RaAl2Br8 (P2/c) was studied in r²SCAN+rVV10, where its high-frequency edge of the phonon DOS equals 433 cm^-1 and its highest Γ-point LO phonon wavenumber equals 433 cm^-1.
CuPt2Se4 (P2/m) was studied in r2SCAN, where its Cu 3d orbital occupancy per atom equals 9.7, its occupied Cu 3d band center relative to the Fermi level equals -2.31 eV, its Pt 5d orbital occupancy per atom equals 8.5, its occupied Pt 5d band center relative to the Fermi level equals -4.02 eV, its Se 4p orbital occupancy per atom equals 4.4 and its occupied Se 4p band center relative to the Fermi level equals -4.00 eV.
Within r2SCAN, V4Cr3Ir (P4/mmm) is found to have a cell volume per atom of 12.9 Å³/atom.
suolunite (Ca2Si2O5(OH)2·H2O) (Fdd2) (at 300 K) was studied in r2SCAN, where its lattice heat conductivity equals 1.6 W/m-K, its lattice contribution to thermal conductivity in the isotopically pure limit equals 1.6 W/m-K, its κ_L at 100 nm grain size equals 1.5 W/m-K, its phonon thermal diffusivity equals 0.70 mm²/s and its isochoric heat capacity Cv equals 2.31 MJ/(m³ K).
BaCaFe4O7 (Cc) was studied in HSE06, where its size of the largest magnetic moment inside any iron atomic sphere equals 3.74 μ_B and its size of the largest magnetic moment inside any oxygen atomic sphere equals 0.25 μ_B.
Within HSE06, MgBeTe2 (I-42d) is found to have a calculated energy gap of 2.85 eV.
Within PBEsol, Cu3SbS4 (P-43m) (uniaxial strain ∥ [111]: -1.2%) (remark: without LO-TO splitting) is found to have a maximum zone-center phonon frequency (no LO-TO splitting) of 314 cm^-1. Measurements on Cu3SbS4 (I-42m) find a highest zone-centre phonon of 344 cm⁻¹ (film, Raman).
Within r2SCAN, Ca3Ag4Ga2 (C2/m) is found to have an absorption cross section per unit volume of a small sphere in water from 400 to 700 nm of 29 μm²/μm³ and an absorption cross section per unit volume of a small sphere in water from 700 to 1350 nm of 5.1 μm²/μm³.
Within r2SCAN, Au2GeSb (Pmmn) is found to have a calculated energy gap of 0.00 eV.
Within r2SCAN, Cs2PtS2 (Immm) is found to have a static dielectric constant of 9.0.
Within r2SCAN, Na3HfF8 (Cmcm) is found to have a principal EFG component V_zz at the Hf site of -5.96 ×10²¹ V/m², a η of the EFG at Hf of 0.38, a Hf quadrupolar coupling constant C_Q (absolute value) of 486 MHz and a highest zero-field quadrupole resonance frequency of the Hf nuclei of 103 MHz.
Within HSE06, chlorine replacing oxygen in zeta-niobium(V) oxide (8f site at (0.11, 0.45, 0.97)) (remark: further charges may be stable) is found to have an emission linewidth at 300 K for hole capture by the 0 charge state of 0.60 eV.